crystal, space group, system, functional, computed Eg [eV], observed
ordered In0.25Ga0.75P, P-4m2, -, HSE06, 2.12, -
CsCl-type IrAl, -, at 6 GPa, PBEsol, 0.00, -
NaRhO2, Fd-3m, -, r²SCAN, 1.77, "NaRhO2 (R-3m): band gap 1.8 eV (298 K, UV-vis diffuse reflectance)"
ScAl3, Pm-3m, on the lattice of ScPt3, LDA, 0.00, -